Computed values

According to LDA, PdNb3 in Pm-3n, no. 223 has a lowest optical phonon at the zone centre (negative if imaginary) of 82.32 cm⁻¹, a mean linear thermal expansion coefficient at 300 K of 6.558 10⁻⁶/K, a mean Grüneisen parameter at 300 K of 1.752, a heat capacity at constant pressure at 300 K of 99.12 J/(mol K) and an entropy at 298.15 K of 141.52 J/(mol K). According to PET-OMAD-S (machine-learned potential), Al2CuIr in P4/mmm, no. 123 has a lowest optical phonon at the zone centre (negative if imaginary) of 122.4 cm⁻¹, a mean linear thermal expansion coefficient at 300 K of 12.81 10⁻⁶/K, a mean Grüneisen parameter at 300 K of 2.269, a heat capacity at constant pressure at 300 K of 92.76 J/(mol K) and an entropy at 298.15 K of 116.76 J/(mol K). According to PBEsol, Ag2CuIn in P4/mmm has a lowest optical phonon at the zone centre (negative if imaginary) of 84.50 cm⁻¹, a mean linear thermal expansion coefficient at 300 K of 20.23 10⁻⁶/K, a mean Grüneisen parameter at 300 K of 2.730, a heat capacity at constant pressure at 300 K of 103.00 J/(mol K) and an entropy at 298.15 K of 173.72 J/(mol K). At the r2SCAN level, Y2Se2Te in Immm shows a lowest optical phonon at the zone centre (negative if imaginary) of 41.78 cm⁻¹, a mean linear thermal expansion coefficient at 300 K of 8.123 10⁻⁶/K, a mean Grüneisen parameter at 300 K of 0.797, a heat capacity at constant pressure at 300 K of 121.00 J/(mol K) and an entropy at 298.15 K of 203.70 J/(mol K). According to PET-OMAD-S (machine-learned potential), NbB in Pnma, no. 62 has a lowest optical phonon at the zone centre (negative if imaginary) of 189.1 cm⁻¹, a mean linear thermal expansion coefficient at 300 K of 6.188 10⁻⁶/K, a mean Grüneisen parameter at 300 K of 1.528, a heat capacity at constant pressure at 300 K of 37.82 J/(mol K) and an entropy at 298.15 K of 33.92 J/(mol K). Measurements on NbB (Cmcm) find a linear thermal expansion coefficient of 12.9 10⁻⁶/K (300 to 1300 K) and a standard entropy of 8.91 cal/(mol K) (298 K). At the PBEsol level, MoNb in Cmmm, no. 65 shows a lowest optical phonon at the zone centre (negative if imaginary) of 196.2 cm⁻¹, a mean linear thermal expansion coefficient at 300 K of 5.667 10⁻⁶/K, a mean Grüneisen parameter at 300 K of 1.636, a heat capacity at constant pressure at 300 K of 47.68 J/(mol K) and an entropy at 298.15 K of 58.54 J/(mol K). At the r2SCAN level, L12 Al3Nb shows a lowest optical phonon at the zone centre (negative if imaginary) of 223.1 cm⁻¹, a mean linear thermal expansion coefficient at 300 K of 10.70 10⁻⁶/K, a mean Grüneisen parameter at 300 K of 1.810, a heat capacity at constant pressure at 300 K of 91.12 J/(mol K) and an entropy at 298.15 K of 97.84 J/(mol K). According to PBEsol, InLaSe2 in Amm2, no. 38 has a lowest optical phonon at the zone centre (negative if imaginary) of 19.85 cm⁻¹, a heat capacity at constant pressure at 300 K of 99.64 J/(mol K) and an entropy at 298.15 K of 169.80 J/(mol K). According to PET-OMAD-S (machine-learned potential), CuSrSeF in P4/nmm, no. 129 has a lowest optical phonon at the zone centre (negative if imaginary) of 52.00 cm⁻¹, a mean linear thermal expansion coefficient at 300 K of 23.36 10⁻⁶/K, a mean Grüneisen parameter at 300 K of 1.974, a heat capacity at constant pressure at 300 K of 98.48 J/(mol K) and an entropy at 298.15 K of 146.40 J/(mol K). At the PBEsol level, ZrSn2SiO8 in Cmm2 shows a lowest optical phonon at the zone centre (negative if imaginary) of 102.4 cm⁻¹, a mean electronic relative permittivity of 4.543, a mean linear thermal expansion coefficient at 300 K of 3.576 10⁻⁶/K, a mean Grüneisen parameter at 300 K of 0.847, a heat capacity at constant pressure at 300 K of 218.5 J/(mol K) and an entropy at 298.15 K of 195.6 J/(mol K). At the PET-OMAD-S (machine-learned potential) level, Ru6WTi in P4/mmm, no. 123 shows a lowest optical phonon at the zone centre (negative if imaginary) of 115.7 cm⁻¹, a mean linear thermal expansion coefficient at 300 K of 8.277 10⁻⁶/K, a mean Grüneisen parameter at 300 K of 2.442, a heat capacity at constant pressure at 300 K of 192.40 J/(mol K) and an entropy at 298.15 K of 262.00 J/(mol K). According to PBEsol, 9R Cu has a lowest optical phonon at the zone centre (negative if imaginary) of 100.3 cm⁻¹, a mean linear thermal expansion coefficient at 300 K of 14.15 10⁻⁶/K, a mean Grüneisen parameter at 300 K of 2.034, a heat capacity at constant pressure at 300 K of 24.27 J/(mol K) and an entropy at 298.15 K of 31.42 J/(mol K). In the lab, Cu (Fm-3m) shows a linear thermal expansion coefficient of 16.5 10⁻⁶/K (298 K, CRC Handbook value) and a standard entropy of 33.15 J/(mol K) (298.15 K). In the lab, Cu (fcc, Fm-3m) shows a heat capacity of 24.5 J/(mol K) (293 K). In the lab, Cu (phase not stated) shows a Grüneisen parameter of 2.02 (thermodynamic definition, ambient conditions). At the r2SCAN level, CdAs2 in I4122 shows a lowest optical phonon at the zone centre (negative if imaginary) of 51.59 cm⁻¹, a mean linear thermal expansion coefficient at 300 K of 8.635 10⁻⁶/K, a mean Grüneisen parameter at 300 K of 0.732, a heat capacity at constant pressure at 300 K of 71.73 J/(mol K) and an entropy at 298.15 K of 117.96 J/(mol K). At the PET-OMAD-S (machine-learned potential) level, ordered In0.5Al0.5O in P6_3/mmc, no. 194 shows a lowest optical phonon at the zone centre (negative if imaginary) of 45.25 cm⁻¹, a mean linear thermal expansion coefficient at 300 K of 7.679 10⁻⁶/K, a thermal expansion coefficient across the c axis at 300 K of 6.878 10⁻⁶/K, a thermal expansion coefficient along the c axis at 300 K of 9.283 10⁻⁶/K, a mean Grüneisen parameter at 300 K of 1.369 and a heat capacity at constant pressure at 300 K of 38.44 J/(mol K). At the r2SCAN level, AlBN2 in Pmc2_1, no. 26 shows a lowest optical phonon at the zone centre (negative if imaginary) of 264.4 cm⁻¹, a mean linear thermal expansion coefficient at 300 K of 3.394 10⁻⁶/K, a mean Grüneisen parameter at 300 K of 1.072, a heat capacity at constant pressure at 300 K of 50.52 J/(mol K) and an entropy at 298.15 K of 29.468 J/(mol K). At the r2SCAN level, AuCa2P in Fm-3m, no. 225 shows a lowest optical phonon at the zone centre (negative if imaginary) of 85.06 cm⁻¹, a mean linear thermal expansion coefficient at 300 K of 17.36 10⁻⁶/K, a mean Grüneisen parameter at 300 K of 1.757, a heat capacity at constant pressure at 300 K of 98.24 J/(mol K) and an entropy at 298.15 K of 158.48 J/(mol K). At the PET-OMAD-S (machine-learned potential) level, IrPt2 in P-3m1 shows a lowest optical phonon at the zone centre (negative if imaginary) of 85.75 cm⁻¹, a mean linear thermal expansion coefficient at 300 K of 5.510 10⁻⁶/K, a thermal expansion coefficient across the c axis at 300 K of 4.247 10⁻⁶/K, a thermal expansion coefficient along the c axis at 300 K of 8.037 10⁻⁶/K, a mean Grüneisen parameter at 300 K of 1.773 and a heat capacity at constant pressure at 300 K of 72.93 J/(mol K). According to PBEsol, TaB4 in P63/mmc has a lowest optical phonon at the zone centre (negative if imaginary) of 96.56 cm⁻¹, a mean linear thermal expansion coefficient at 300 K of 4.933 10⁻⁶/K, a mean Grüneisen parameter at 300 K of 1.310, a heat capacity at constant pressure at 300 K of 77.85 J/(mol K) and an entropy at 298.15 K of 61.70 J/(mol K). According to PET-OMAD-S (machine-learned potential), Ga2Sc6C in Fm-3m, no. 225 has a lowest optical phonon at the zone centre (negative if imaginary) of 52.64 cm⁻¹, a mean linear thermal expansion coefficient at 300 K of 10.58 10⁻⁶/K, a mean Grüneisen parameter at 300 K of 1.190, a heat capacity at constant pressure at 300 K of 204.30 J/(mol K) and an entropy at 298.15 K of 265.59 J/(mol K). According to PBEsol, α-RuP4 in P2_1/c, no. 14 has a lowest optical phonon at the zone centre (negative if imaginary) of 186.4 cm⁻¹, a mean linear thermal expansion coefficient at 300 K of 5.157 10⁻⁶/K, a mean Grüneisen parameter at 300 K of 1.156, a heat capacity at constant pressure at 300 K of 101.35 J/(mol K) and an entropy at 298.15 K of 92.90 J/(mol K). According to PET-OMAD-S (machine-learned potential), AgYMg2 in F-43m, no. 216 has a lowest optical phonon at the zone centre (negative if imaginary) of 102.9 cm⁻¹, a mean linear thermal expansion coefficient at 300 K of 20.35 10⁻⁶/K, a mean Grüneisen parameter at 300 K of 1.746, a heat capacity at constant pressure at 300 K of 97.80 J/(mol K) and an entropy at 298.15 K of 150.64 J/(mol K). At the PBEsol level, SnCu2Ni in P4/mmm, no. 123 shows a lowest optical phonon at the zone centre (negative if imaginary) of 124.9 cm⁻¹, a mean linear thermal expansion coefficient at 300 K of 16.12 10⁻⁶/K, a mean Grüneisen parameter at 300 K of 2.426, a heat capacity at constant pressure at 300 K of 100.08 J/(mol K) and an entropy at 298.15 K of 144.76 J/(mol K). At the PBEsol level, MoSi2-type Al2Fe in I4/mmm, no. 139 shows a lowest optical phonon at the zone centre (negative if imaginary) of 266.4 cm⁻¹, a mean linear thermal expansion coefficient at 300 K of 9.396 10⁻⁶/K, a thermal expansion coefficient across the c axis at 300 K of 8.596 10⁻⁶/K, a thermal expansion coefficient along the c axis at 300 K of 11.00 10⁻⁶/K, a mean Grüneisen parameter at 300 K of 1.578 and a heat capacity at constant pressure at 300 K of 64.02 J/(mol K). In experiments on Al2Fe (phase not stated), the linear thermal expansion coefficient is 11.2 10⁻⁶/K (293 K). At the PBEsol level, SrBa2B2O6 in R-3m, no. 166 shows a lowest optical phonon at the zone centre (negative if imaginary) of 89.98 cm⁻¹, a mean electronic relative permittivity of 3.408, a mean linear thermal expansion coefficient at 300 K of 11.28 10⁻⁶/K, a mean Grüneisen parameter at 300 K of 1.281, a heat capacity at constant pressure at 300 K of 199.8 J/(mol K) and an entropy at 298.15 K of 250.5 J/(mol K). At the PET-OMAD-S (machine-learned potential) level, AuAg in Pmma, no. 51 shows a lowest optical phonon at the zone centre (negative if imaginary) of 53.62 cm⁻¹, a mean linear thermal expansion coefficient at 300 K of 13.36 10⁻⁶/K, a mean Grüneisen parameter at 300 K of 2.244, a heat capacity at constant pressure at 300 K of 50.12 J/(mol K) and an entropy at 298.15 K of 89.30 J/(mol K). When Au0.5Ag0.5 (alloy, Fm-3m) is measured, the linear thermal expansion coefficient is 16.4 10⁻⁶/K (273 to 373 K, weighing in water at several temperatures). According to r2SCAN, GaHf3 in Pm-3n, no. 223 has a lowest optical phonon at the zone centre (negative if imaginary) of 83.69 cm⁻¹, a mean linear thermal expansion coefficient at 300 K of 9.147 10⁻⁶/K, a mean Grüneisen parameter at 300 K of 1.568, a heat capacity at constant pressure at 300 K of 100.48 J/(mol K) and an entropy at 298.15 K of 166.52 J/(mol K). At the r2SCAN level, Pd2Cu in I4/mmm, no. 139 shows a lowest optical phonon at the zone centre (negative if imaginary) of 122.1 cm⁻¹, a mean linear thermal expansion coefficient at 300 K of 12.41 10⁻⁶/K, a mean Grüneisen parameter at 300 K of 2.271, a heat capacity at constant pressure at 300 K of 75.06 J/(mol K) and an entropy at 298.15 K of 106.83 J/(mol K). According to PET-OMAD-S (machine-learned potential), post-perovskite PtCaO3 has a lowest optical phonon at the zone centre (negative if imaginary) of 99.68 cm⁻¹, a mean linear thermal expansion coefficient at 300 K of 7.956 10⁻⁶/K, a mean Grüneisen parameter at 300 K of 1.332, a heat capacity at constant pressure at 300 K of 96.40 J/(mol K) and an entropy at 298.15 K of 92.35 J/(mol K). Experiment gives it a Grüneisen parameter of 1.16 (291 K, expansion and compression by neutron powder diffraction). At the PET-OMAD-S (machine-learned potential) level, AlN in P4_2/mnm, no. 136 shows a lowest optical phonon at the zone centre (negative if imaginary) of 137.5 cm⁻¹, a mean linear thermal expansion coefficient at 300 K of 3.194 10⁻⁶/K, a mean Grüneisen parameter at 300 K of 0.733, a heat capacity at constant pressure at 300 K of 31.04 J/(mol K) and an entropy at 298.15 K of 21.66 J/(mol K). Experiment gives AlN (P63mc) a heat capacity of 30.4 J/(mol K) (ceramic, 98-99.8% purity) and a standard entropy of 20.2 J/(mol K) (single crystal, 298 K). Experiment gives AlN (hexagonal, P63mc) a linear thermal expansion coefficient of 4.6 10⁻⁶/K. At the r2SCAN level, A15 Nb3Sb shows a lowest optical phonon at the zone centre (negative if imaginary) of 111.9 cm⁻¹, a mean linear thermal expansion coefficient at 300 K of 6.844 10⁻⁶/K, a mean Grüneisen parameter at 300 K of 1.732, a heat capacity at constant pressure at 300 K of 96.48 J/(mol K) and an entropy at 298.15 K of 126.88 J/(mol K). Measurements on Nb0.75Sb0.25 (alloy, Pm-3n) find a heat capacity of 24.45 J/(mol K) (300 K, heat-pulse calorimetry). According to r2SCAN, Sc2Se3 in C2/c, no. 15 has a lowest optical phonon at the zone centre (negative if imaginary) of 66.38 cm⁻¹, a mean linear thermal expansion coefficient at 300 K of 12.02 10⁻⁶/K, a mean Grüneisen parameter at 300 K of 1.207, a heat capacity at constant pressure at 300 K of 119.35 J/(mol K) and an entropy at 298.15 K of 170.05 J/(mol K). At the PBEsol level, half-Heusler SnPdTi in F-43m, no. 216 shows a lowest optical phonon at the zone centre (negative if imaginary) of 193.5 cm⁻¹, a mean linear thermal expansion coefficient at 300 K of 8.156 10⁻⁶/K, a mean Grüneisen parameter at 300 K of 1.615, a heat capacity at constant pressure at 300 K of 71.13 J/(mol K) and an entropy at 298.15 K of 96.93 J/(mol K).